According to r2SCAN+U, K2CoBr2F2 (C2/m) has an n-type DOS effective mass of 16 m0, an effective density of states for electrons at room temperature of 1.6e+21 cm^-3, a splitting between the lowest CB and the next like-spin CB of 0.40 eV, an energy separation to the opposite-spin conduction band minimum of 1.21 eV, a hole effective mass of 4.7 m0 and a m*_DOS,h of 5.3 m0.
At the r2SCAN+rVV10 level, a tetragonal Ga₂AsP (100) [zincblende (110)]/perovskite YCrO₃ (001) stack shows a work of separation per unit area of 1.55 J m-2, a minimum distance across the interface d_min of 1.98 angstrom and a dipole potential step across the interface of 1.04 eV.
At the DFT-LDA level, V4Mn5O12 (C2/c) (remark: doubtful: it includes the strain energy of another functional's geometry) shows a ΔHf of -1.99 eV per atom.
According to r²SCAN, SrCa₃Cu₂O₆ (Cm) has a Sr phonon band center of 164 cm⁻¹, a Ca phonon band center of 217 cm⁻¹, a Cu phonon band center of 231 cm⁻¹ and an O phonon band center of 369 cm⁻¹.
According to r²SCAN, the (10-11) surface of NiAs-type PtSn (P63/mmc) (ending in Sn over Pt) has a work function of 4.45 eV.
According to r2SCAN + SOC, BeGeAsP (Cc) (remark: The undoped crystal's own electrons and holes change the coefficient by 10 μV/K or more up to 10¹⁸ per cm³ at 900 K, and the second set's often at heavier doping and lower temperature too. Those values hang on the gap, and on giving electrons and holes the same relaxation time. r2SCAN usually makes a gap too narrow. HSE06 gives these bands a gap of 1.33 eV) has an undoped electrical conductivity over relaxation time along the best-conducting direction at 600 K of 0.00088 ×10¹⁸ per Ω m s, an undoped electrical conductivity over relaxation time along the best-conducting direction at 900 K of 0.033 ×10¹⁸ per Ω m s, a relaxation-time-normalized conductivity at 600 K (undoped, second-highest principal value) of 0.00060 ×10¹⁸ per Ω m s, a relaxation-time-normalized conductivity at 900 K (undoped, second-highest principal value) of 0.025 ×10¹⁸ per Ω m s, an undoped σ/τ along the least conducting axis at 600 K of 0.00035 ×10¹⁸ per Ω m s and an undoped σ/τ along the least conducting axis at 900 K of 0.016 ×10¹⁸ per Ω m s.
At the an estimate of Ce³⁺'s light (PBEsol ΔSCF and a learned potential's force constants) level, Sr₂Ga₂O₅ (Pbca) shows an estimated Ce³⁺ Stokes shift of 0.28 eV and an estimated PL linewidth of each Ce(III) doublet component at room temperature of 214 meV.
According to r2SCAN+rVV10 and r2SCAN, K₂LaCl₅ (Pnma) has a Fröhlich electron-phonon coupling parameter for holes of 8.91 and an effective LO phonon energy ħω_LO of 27 meV.